Calculated properties

compound, space group, system, functional, remark, result, measured
Hg₄SiGe₃Te₄, P3m1, "-2.25% biaxial strain in the (0001) plane, other dimensions held", GGA-PBEsol, without LO-TO splitting, highest phonon wavenumber at q = 0 (without LO–TO splitting) 240 cm⁻¹, -
Ni₂I₃Br, C2/m, -, r2SCAN+U+rVV10, -, net magnetic moment μ 0.00 μB per atom, -
dicopper tin trisulfide, Imm2, -, LDA+U, -, "near-Fermi-level density of states (DOS, window half-width ≈ 0.2 eV) 0.037 states/eV per atom", -
zirconium disilicide, Cmmm, -, r²SCAN, -, "lightness (L*) 78; CIELAB red-green coordinate a* 2; CIELAB b* (+ yellow, − blue) 1; C* (CIELAB color) 2", -
C₄H₅AgN₂, P2₁/c, free holes, r2SCAN+SOC, -, Seebeck coefficient α for a doping density of 1e+18/cm³ at 300 K 664 μV/K; Seebeck coefficient α for a doping density of 1e+19/cm³ at 300 K 466 μV/K; Seebeck coefficient α for a doping density of 1e+20/cm³ at 300 K 275 μV/K; Seebeck coefficient α for a doping density of 1e+21/cm³ at 300 K 105 μV/K, -
Y₄Ni₄Al, C2/m, -, r²SCAN, "metallic, and in good metals electrons carry most of the heat", B/G ratio 4.32; longitudinal sound velocity 4.42 km/s; transverse elastic wave velocity vt 1.86 km/s; average sound speed v_avg 2.10 km/s; θD 233 K; κ_min 0.63 W m-1 K-1, -
Sr5Ca3Mn5Ti3O24, P1, -, r2SCAN+U, -, me* (DOS) 1.3 m₀; conduction-band effective DOS at 300 K 3.9e+19 cm^-3; splitting between the lowest CB and the next like-spin CB 0.16 eV; spin splitting between the conduction band edges 0.00 eV; effective mass (holes) 2.5 m₀; hole DOS effective mass 3.8 m₀, -
lithium trihydrogen selenite, Pc, -, GGA-PBE, -, unit-cell parameter a 5.569 Å; b lattice parameter 8.493 Å; cell length c 7.197 Å; lattice angle β 122.78 °, -
UBr₂Cl, Cmcm, -, r2SCAN+rVV10 shifted to the HSE06 gap, -, calculated E_onset − Eg 0.04 eV; direct-transition absorption onset at α = 10 × 10⁴ cm⁻¹ 2.14 eV; photovoltaic efficiency limit of a 0.5 μm film from direct optical transitions 25.1 %, -
BaCa₂CuFe₂O₇, P4/mmm, -, r2SCAN+U, -, maximum local moment m_max 3.77 μB; μ_0M_s 0.00 T; ferromagnetic stabilization energy relative to the lowest competing magnetic order -316 meV per magnetic atom, -
Ni₂Rh₃, C2/m, -, r²SCAN, -, avg. Bader vol. (Ni) 10.5 Å3; avg. Bader vol. (Rh) 14.2 Å3, -
Bi₂Se₂Te, R3m, +3% biaxial strain in the (0001) plane, evGW0@r2SCAN, -, calculated Eg^dir 0.520 eV, "unstrained Bi2Se2Te (alloy, R-3m): band gap = 0.25 eV (ARPES at 10-80 K)"
InAlO3, R3c, "-3% biaxial strain in the (10-10) plane, other dimensions held", r²SCAN, -, min. optical phonon freq. at Γ (imag. as negative) 150.6 cm⁻¹; direction-averaged optical dielectric constant 3.818; polarization-averaged long-wavelength refractive index 1.954, -
TiRuNiAl, Pmmm, -, HSE, -, "near-Fermi-level density of states (DOS, window half-width ≈ 0.4 eV) 0.505 states/eV per atom", -
TiMnFePt, F-43m, +2.25% biaxial strain in the (001) plane, r²SCAN, doubtful, net magnetic moment μ 1.28 μB per atom, -
La4Mg5, I4/mmm, -, r²SCAN, -, plasma energy ħω_p 2.63 eV; rms band velocity at the Fermi level 3.43 ×10⁵ m/s; resistivity–mean free path product (ρλ) 26.1 ×10⁻¹⁶ Ω m²; lowest plasma frequency ωp 1.99 eV; maximum plasma energy ħω_p 2.89 eV; best-axis ρλ 21.7 ×10⁻¹⁶ Ω m², -
MgPd₂In₃, Cmcm, -, r²SCAN, "metallic, and in good metals electrons carry most of the heat", B/G ratio 1.82; longitudinal sound velocity 4.02 km/s; transverse elastic wave velocity vt 2.26 km/s; average sound speed v_avg 2.52 km/s; θD 273 K; κ_min 0.63 W m-1 K-1, -
La₂MgNiO₆, R3̄, -, r²SCAN, -, convex hull distance ΔE_hull 0.0 meV atom⁻¹; cohesive energy per atom 5.95 eV/atom; mass per unit volume 6.66 g cm⁻³, -
zirconium molybdate phosphate, Pbcn, -, r²SCAN, -, hydrostatic pressure coefficient of the energy gap 34.2 meV/GPa; calculated bandgap volume deformation potential αV -2.18 eV; calculated dE_g^dir/d ln V -2.04 eV; bulk modulus 63.7 GPa, -
NaInTe₂, I4/mcm, -, revPBE, -, unit-cell parameter a 8.576 Å; cell length c 7.369 Å, a = 8.33 Å
Eu₄OBr₆(101̄0) surface, P6₃mc, Br termination above 2 Br, r2SCAN+rVV10, -, outward relaxation of surface Br atoms relative to the slab center 0.09 Å, -
MnCr₂Te₄, P1̄, -, r²SCAN, -, mean atomic volume 25.5 Å³ per atom, -
Zr₂GaSi, P2₁/m, -, r²SCAN, -, minimum gallium–silicon bond distance d_min 2.51 Å; minimum zirconium–silicon bond distance d_min 2.75 Å, -
cubic cesium tin chloride, Pm3̄m, on the r2SCAN+rVV10 structure, B3LYP, -, calculated band gap 1.62 eV, "band gap = 2.83 eV (cubic perovskite, powder, 300 K, UV-visible diffuse reflectance)"